Calculated properties

HSE06 predicts that an O vacancy in O66.67Zr16.67Si16.67 glass (site-averaged, E_F at the VBM, chemical potential referenced to molecular O2) (remark: this method failed its lab check; a learned potential made the glass; the carrier often lies away from the defect) has a formation energy (charge -2) of 15.33 eV.
Experiment gives CdO (Fm-3m) an electronic permittivity of 5.4. Experiment gives CdO (phase not stated) a refractive index of 2.49 (298 K, lithium line). r²SCAN predicts that CdO in P63/mmc has an electronic permittivity of 6.09, an ionic permittivity of 7.07, a refractive index of 2.47, a birefringence of 0.122, a reflectance below the gap of 0.179 and an electronic polarisability of 4.60 Å³ per formula unit.
As measured, NiAs2 (β, rammelsbergite, marcasite type, Pnnm) has a band gap of 0.05 eV (ceramic, approximate thermal gap from 400-500 K data, sintered sample, resistivity versus temperature). TASK predicts that NiAs2 in C2/c has a theoretical smallest direct gap of 0.828 eV.
r2SCAN with HSE06 band edges predicts that La3Sn7 on ZnO(10-10) (remark: this method failed its lab check) has an electron barrier of -0.06 eV and a hole barrier of 2.56 eV.
r2SCAN with HSE06 band edges gives Cl substituting for O in Sr2ZrO4 in Pbam (4g site at (0.21, 0.05, 0), under growth conditions most favorable to the defect) (remark: further charges may be stable) a formation energy with Fermi level in mid gap of -0.24 eV.
r²SCAN gives YSi3 in Cmcm an absorption of a small sphere in water (400 to 700 nm) of 14 μm²/μm³ and an absorption of a small sphere in water (700 to 1350 nm) of 4.1 μm²/μm³.
r²SCAN predicts that Mg7In2Al2 in C2/m has a quadrupole coupling size (Al) of 4.40 MHz and a highest NQR line (Al) of 1.32 MHz.
r²SCAN gives the (010) NbV2Mn6 surface in Fmmm a surface energy of 1.91 J/m2.
r²SCAN gives IrPdAs in P4/nmm an absorption of a small sphere in water (400 to 700 nm) of 14 μm²/μm³ and an absorption of a small sphere in water (700 to 1350 nm) of 2.7 μm²/μm³.
Experiment gives LaAlO3 (perovskite, R-3c) a formation enthalpy of -1801.6 kJ/mol, or -3.7345 eV/atom (298 K). r²SCAN gives cubic lanthanum aluminate an energy of formation of -3.61 eV/atom.
r2SCAN+rVV10 with HSE06 band edges gives cubic ZnSe2(100) contacted by A15 Cr3Si(100) (remark: this method failed a lab check: a barrier's change between two metals on one substrate) an electron barrier of 1.44 eV and a hole barrier of 0.22 eV.
HSE06 gives NaCuTe in P4/nmm a theoretical least direct gap of 1.75 eV and a theoretical band gap with spin-orbit coupling of 1.52 eV.
HSE06+SOC predicts that MgS0.8125Se0.1875/AlAs0.9375Sb0.0625 (substrate: AlAs0.9375Sb0.0625(110)) has a hole barrier from the first layer into the second of -2.138 eV, a theoretical first layer's gap of 4.103 eV and a theoretical second layer's gap of 1.856 eV.
r2SCAN+rVV10 predicts that cesium bismuth telluride in C2/m has an electrons per atom (filled shells, Cs 5p) of 6.0, a band centre from the valence band top (filled shells, Cs 5p) of -8.99 eV, an electrons per atom (filled shells, Bi 6s) of 2.0, a band centre from the valence band top (filled shells, Bi 6s) of -10.99 eV, an electrons per atom (filled shells, Bi 6p) of 2.7 and an electrons per atom (filled shells, Te 5s) of 1.9.
r²SCAN gives a neutral Rh vacancy in CaRh3B2 in P6/mmm (Rh-rich) a unrelaxed formation energy of 3.24 eV and a change of net moment of 0.0 μB.
r²SCAN predicts that V2Ni9Ge in P4/mmm has an electrons per atom (filled shells, Ge 4p) of 3.2 and a band centre from the Fermi level (filled shells, Ge 4p) of -5.05 eV.
r2SCAN with HSE06 band edges predicts that a P vacancy in zinc-blende aluminum phosphide in F-43m has a transition level above valence band (0/-1) of 1.93 eV and a transition level below conduction band (0/-1) of 0.36 eV.
HSE06 gives Tl4SrZn3F12 in Im-3m a theoretical band gap of 5.27 eV.
HSE06 predicts that Cu6WSiS8 in P63mc has a theoretical band gap with spin-orbit coupling of 2.15 eV.
r2SCAN+rVV10 predicts that K3MoS3 in C2/m has a volume of 27.9 Å³/atom.
r²SCAN gives Ge substituting for Ga (next to 5 Ga, 1 Sn and 6 Ti) in Ti4Ga5Sn in P4/m (sublattice concentration 1/15) a substitution energy of 0.19 eV.
r²SCAN gives ScCo3B2 in P6/mmm a resistivity times mean free path along worst axis of 35.7 ×10⁻¹⁶ Ω m².
r²SCAN gives TiCuZn2 in P4/mmm a states at the Fermi level of 0.38 per eV per atom.
LDA gives CsRbGeCl4 in I4mm (+2% uniaxial strain along [110], other dimensions held) a lowest optical phonon at the zone centre (negative if imaginary) of 36.38 cm⁻¹.
r2SCAN+DMFT at 600 K, paramagnetic gives Fe4In4Th8As3PO20 in P4mm (double counting: following, bands: r2scan, kelvin: 600) a paramagnet's gap by DMFT of 0.0 eV, a lasting local moment by DMFT of 2.00 μB and an instantaneous local moment by DMFT of 2.55 μB.
r²SCAN predicts that AlB2-type chromium diboride (sheared by +2.25% between the [1-100] and [11-20] axes) has a mean distance to the nearest neighbour of 1.902 Å, a shortest distance from Cr to its first shell of neighbours of 2.287 Å and a longest distance from Cr to its first shell of neighbours of 2.316 Å.
r²SCAN predicts that FeCoB2 in Imm2 (in the unit cell of FeRuB2) has a density of states within about 0.2 eV of the Fermi level of 0.422 states/eV per atom, a mean Fermi velocity of 3.650 10⁵ m/s, a spin polarisation near the Fermi level of 13.06 % and a largest spin moment on one atom of 1.641 μB.
r²SCAN predicts that the (110) EuPt4In surface in F-43m (terminated by EuPt2In over 2 Pt) has a work function of 3.68 eV.
r²SCAN predicts that the a-ZrO2–MnRe interface (remark: a learned potential made the glass) has a work function of the parted electrode of 4.367 eV and a unrelaxed work of separation of 2.919 J/m².
r²SCAN gives BaH2TeO2F4 in Pmn21 an elastic constant (C11) of 71.7 GPa, an elastic constant (C12) of 16.7 GPa, an elastic constant (C13) of 20.2 GPa, an elastic constant (C22) of 76.4 GPa, an elastic constant (C23) of 28.6 GPa and an elastic constant (C33) of 67.9 GPa.
r2SCAN+rVV10 predicts that LaNdCl6 in P-6 has an electron density of states mass of 23 m_e, an effective density of conduction states at 300 K of 2.8e+21 per cm³, a distance to the next conduction band of 0.08 eV, a hole mass of 2.7 m_e, a hole density of states mass of 6.1 m_e and an effective density of valence states at 300 K of 3.8e+20 per cm³.
r²SCAN predicts that Mg2PdAu4 in I4/mmm has a plasma frequency of 4.74 eV, a rms Fermi velocity of 7.60 ×10⁵ m/s, a resistivity times mean free path of 18.4 ×10⁻¹⁶ Ω m², a lowest plasma frequency of 4.46 eV, a highest plasma frequency of 4.87 eV and a resistivity times mean free path along best axis of 16.5 ×10⁻¹⁶ Ω m².